{"compound": "Fe1 Ir3 Pd3 Pt1", "space_group": "Pmm2", "method": "SevenNet-0 (machine-learned potential)", "incompressibility [GPa]": 205}
{"compound": "Au1 Ba2 P1", "space_group": "Fm-3m", "method": "PET-OMat-S (machine-learned potential)", "incompressibility [GPa]": 36}
{"compound": "Co3 Ga1 Mn2", "space_group": "P-3m1", "method": "r²SCAN", "incompressibility [GPa]": 177}
{"compound": "Mg1 S4 Sn3", "space_group": "R-3m", "method": "r²SCAN", "incompressibility [GPa]": 63}
{"compound": "Ru1 Zn3 Zr4", "space_group": "P4/mmm", "method": "r²SCAN", "incompressibility [GPa]": 130}
{"compound": "Nb1 Pd1 Ti2", "space_group": "Fm-3m", "method": "r²SCAN", "incompressibility [GPa]": 156}
{"compound": "HgCd4S5", "space_group": "I-4", "method": "PET-OMat-S+D3(BJ) (machine-learned potential)", "incompressibility [GPa]": 58}
{"compound": "Ag1 K5 O2 Po1", "space_group": "P4/mmm", "method": "WC", "incompressibility [GPa]": 26}
{"compound": "Co1 Ti5", "space_group": "P6_3/mmc", "method": "r²SCAN", "incompressibility [GPa]": 123}
{"compound": "B2 Mg1 N4 Si1", "space_group": "I-42m", "method": "SevenNet-0 (machine-learned potential)", "incompressibility [GPa]": 274}
{"compound": "Cu2 Ga2 Se3 Te1", "space_group": "C2", "method": "r²SCAN", "incompressibility [GPa]": 65}
{"compound": "C13H13AgN4O3S", "space_group": "P-1", "method": "r²SCAN+rVV10", "incompressibility [GPa]": 18}
{"compound": "Cu2ZnGeSeS3", "space_group": "Cm", "method": "SevenNet-l3i5 (machine-learned potential)", "incompressibility [GPa]": 67}
{"compound": "Al1 N3 Zr4", "space_group": "P6_3/mmc", "method": "GGA-PBEsol", "incompressibility [GPa]": 192}
{"compound": "TiTa3(PO4)6", "space_group": "P1", "method": "r²SCAN+U", "incompressibility [GPa]": 73}
{"compound": "Ca3 O4 Sr1", "space_group": "C2/m", "method": "r²SCAN", "incompressibility [GPa]": 109}
{"compound": "ScCoGa3", "space_group": "Pm-3m", "method": "r²SCAN", "incompressibility [GPa]": 107}
{"compound": "Mn2GeO4", "space_group": "I-42d", "method": "r²SCAN", "incompressibility [GPa]": 105, "experiment": "Mn2GeO4 (olivine, Pnma): bulk modulus 123 GPa (powder, 300 K, high-pressure synchrotron x-ray diffraction)"}
{"compound": "Pd4AuSn", "space_group": "C2", "method": "PET-OMat-S (machine-learned potential)", "incompressibility [GPa]": 143}
{"compound": "rock-salt manganese mononitride", "space_group": "Fm-3m", "method": "r²SCAN", "incompressibility [GPa]": 204, "experiment": "MnN (I4/mmm): bulk modulus 173 GPa (powder, X-ray diffraction in a diamond anvil cell)"}
{"compound": "MgTiN2", "space_group": "Pnma", "method": "r²SCAN", "incompressibility [GPa]": 174}
{"compound": "Cd1 Hg3 S5 Zn1", "space_group": "R3m", "method": "GGA-PBEsol", "incompressibility [GPa]": 63}
{"compound": "Ga4 In1 La5", "space_group": "P4/mmm", "method": "r²SCAN", "incompressibility [GPa]": 55}
{"compound": "In1 Mg2 O6 Ta1", "space_group": "R3", "method": "r²SCAN", "incompressibility [GPa]": 169}